Calculated properties

[PBEsol] Pu2C3-type thorium sesquicarbide: shear modulus = 91 GPa, Young's modulus = 228 GPa
[r2SCAN] tetragonal SrMgPd5P2 (space group #123): shear modulus = 53.8 GPa, Young's modulus = 141 GPa, Poisson ratio = 0.31, density = 7.98 g/cm³, hydrostatic bulk modulus = 126 GPa, universal anisotropy index = 0.78
[r2SCAN] tetragonal Ag2MgTiS4 (space group #82): shear modulus = 12.8 GPa, Young's modulus = 35.9 GPa, Poisson ratio = 0.40, density = 3.80 g/cm³, hydrostatic bulk modulus = 60.0 GPa, universal anisotropy index = 0.39
[r2SCAN] orthorhombic Sr2Pt2Zn (space group #71): shear modulus = 32.0 GPa, Young's modulus = 83.8 GPa, Poisson ratio = 0.31, density = 8.95 g/cm³, hydrostatic bulk modulus = 71.4 GPa, universal anisotropy index = 0.27
[r2SCAN] hexagonal LaPdAs (space group #194): shear modulus = 42.1 GPa, Young's modulus = 111 GPa, Poisson ratio = 0.31, density = 7.90 g/cm³, hydrostatic bulk modulus = 95.9 GPa, universal anisotropy index = 0.20
[r2SCAN] cubic V6NiBe (space group #200): shear modulus = 89 GPa, Young's modulus = 231 GPa
[r2SCAN] hexagonal Zr3Cu4Si2 (space group #189): shear modulus = 83.8 GPa, Young's modulus = 212 GPa, Poisson ratio = 0.26, density = 7.00 g/cm³, hydrostatic bulk modulus = 150 GPa, universal anisotropy index = 0.51
[r2SCAN] orthorhombic Tb3ReB7 (space group #63): shear modulus = 142 GPa, Young's modulus = 336 GPa, Poisson ratio = 0.18, density = 9.30 g/cm³, hydrostatic bulk modulus = 175 GPa, universal anisotropy index = 0.08
[r2SCAN] tetragonal CaRuRhSi2 (space group #119): shear modulus = 78.7 GPa, Young's modulus = 196 GPa
[r²SCAN+U] triclinic Mg2HfVO6 (space group #1): shear modulus = 94.1 GPa, Young's modulus = 240 GPa, Poisson ratio = 0.28, density = 5.84 g/cm³, hydrostatic bulk modulus = 180 GPa, universal anisotropy index = 0.11
[r²SCAN+rVV10] cubic ordered InSb0.75As0.25 (space group #215): shear modulus = 23 GPa, Young's modulus = 60 GPa
[r2SCAN] tetragonal Li2O (lithium oxide) (space group #136): shear modulus = 30.5 GPa, Young's modulus = 80.2 GPa, Poisson ratio = 0.31, density = 1.77 g/cm³, hydrostatic bulk modulus = 69.5 GPa, universal anisotropy index = 28 [measured: Li2O (Fm-3m): Young's modulus 140 GPa (ceramic), density 2 g/cm³ (293 K); Li2O (antifluorite (alpha), Fm-3m): bulk modulus 75 GPa (powder XRD under pressure)]
[r2SCAN] tetragonal Y4As3S (space group #139): shear modulus = 60.0 GPa, Young's modulus = 146 GPa, Poisson ratio = 0.22, density = 5.34 g/cm³, hydrostatic bulk modulus = 86.0 GPa, universal anisotropy index = 0.53
[r2SCAN] orthorhombic ScMg2In (space group #63): shear modulus = 31.4 GPa, Young's modulus = 79.5 GPa, Poisson ratio = 0.26, density = 3.96 g/cm³, hydrostatic bulk modulus = 55.9 GPa, universal anisotropy index = 0.63
[r2SCAN] Sc4Rh2CuAu (space group R-3m): shear modulus = 42.2 GPa, Young's modulus = 114 GPa, Poisson ratio = 0.35, density = 7.72 g/cm³, hydrostatic bulk modulus = 126 GPa, universal anisotropy index = 0.07
[r2SCAN] LiPrO2 (space group P21/c): shear modulus = 60.8 GPa, Young's modulus = 155 GPa, Poisson ratio = 0.27, density = 5.87 g/cm³, hydrostatic bulk modulus = 108 GPa, universal anisotropy index = 0.61
[r2SCAN] Y2MgPd2 (space group P4/mbm): shear modulus = 26.8 GPa, Young's modulus = 72.3 GPa, Poisson ratio = 0.35, density = 6.19 g/cm³, hydrostatic bulk modulus = 80.6 GPa, universal anisotropy index = 0.56
[r2SCAN] quaternary Heusler CrFeCoGa: shear modulus = 85.1 GPa, Young's modulus = 210 GPa, Poisson ratio = 0.24, density = 8.16 g/cm³, hydrostatic bulk modulus = 133 GPa, universal anisotropy index = 1.7
[r2SCAN] TaMoRhPt (space group Pmmm): shear modulus = 145 GPa, Young's modulus = 371 GPa, Poisson ratio = 0.28, density = 15.6 g/cm³, hydrostatic bulk modulus = 279 GPa, universal anisotropy index = 1.0
[r²SCAN+rVV10] orthorhombic Rb2Cd5As4 (space group #63): shear modulus = 18.3 GPa, Young's modulus = 48.1 GPa, Poisson ratio = 0.32, density = 5.84 g/cm³, hydrostatic bulk modulus = 43.2 GPa, universal anisotropy index = 0.91
[r2SCAN] hexagonal La2IrAl3 (space group #194): shear modulus = 36.3 GPa, Young's modulus = 94.6 GPa, Poisson ratio = 0.30, density = 7.19 g/cm³, hydrostatic bulk modulus = 76.3 GPa, universal anisotropy index = 1.5
[r2SCAN] monoclinic ZnGa8Al2 (space group #12): shear modulus = 8.1 GPa, Young's modulus = 23.3 GPa, Poisson ratio = 0.44, density = 5.77 g/cm³, hydrostatic bulk modulus = 60.0 GPa, universal anisotropy index = 2.9
[r2SCAN] hexagonal LaPd3Ga2 (space group #191): shear modulus = 51.8 GPa, Young's modulus = 137 GPa, Poisson ratio = 0.32, density = 9.04 g/cm³, hydrostatic bulk modulus = 125 GPa, universal anisotropy index = 0.05
[r2SCAN] Tl4Nb4O13 (space group Pmma): shear modulus = 78 GPa, Young's modulus = 197 GPa
[r2SCAN] BaInF5 (space group P21/c): shear modulus = 22 GPa, Young's modulus = 56 GPa
[r²SCAN+rVV10] tetragonal Na2Ag4PbBr4Cl4 (space group #139): shear modulus = 11 GPa, Young's modulus = 30 GPa
[r²SCAN+U] hexagonal Ba3Fe2IrO9 (space group #186): shear modulus = 61.7 GPa, Young's modulus = 159 GPa, Poisson ratio = 0.29, density = 7.03 g/cm³, hydrostatic bulk modulus = 126 GPa, universal anisotropy index = 0.28
[r2SCAN] trigonal SrAgAu2Al2 (space group #164): shear modulus = 37.6 GPa, Young's modulus = 96.6 GPa, Poisson ratio = 0.29, density = 8.41 g/cm³, hydrostatic bulk modulus = 72.3 GPa, universal anisotropy index = 0.30
[r2SCAN] Ni2PdBi4 (space group C2/m): shear modulus = 29.9 GPa, Young's modulus = 78.3 GPa, Poisson ratio = 0.31, density = 11 g/cm³, hydrostatic bulk modulus = 67.6 GPa, universal anisotropy index = 0.17
[r2SCAN] CrOSe (space group C2/m): shear modulus = 46.9 GPa, Young's modulus = 123 GPa, Poisson ratio = 0.31, density = 5.23 g/cm³, hydrostatic bulk modulus = 106 GPa, universal anisotropy index = 1.8
[r2SCAN] AcGaN2 (space group P212121): shear modulus = 49 GPa, Young's modulus = 130 GPa
[r2SCAN] Sr3Mg2Zn4 (space group C2/m): shear modulus = 9.6 GPa, Young's modulus = 26.1 GPa, Poisson ratio = 0.36, density = 3.88 g/cm³, hydrostatic bulk modulus = 27.7 GPa, universal anisotropy index = 5.2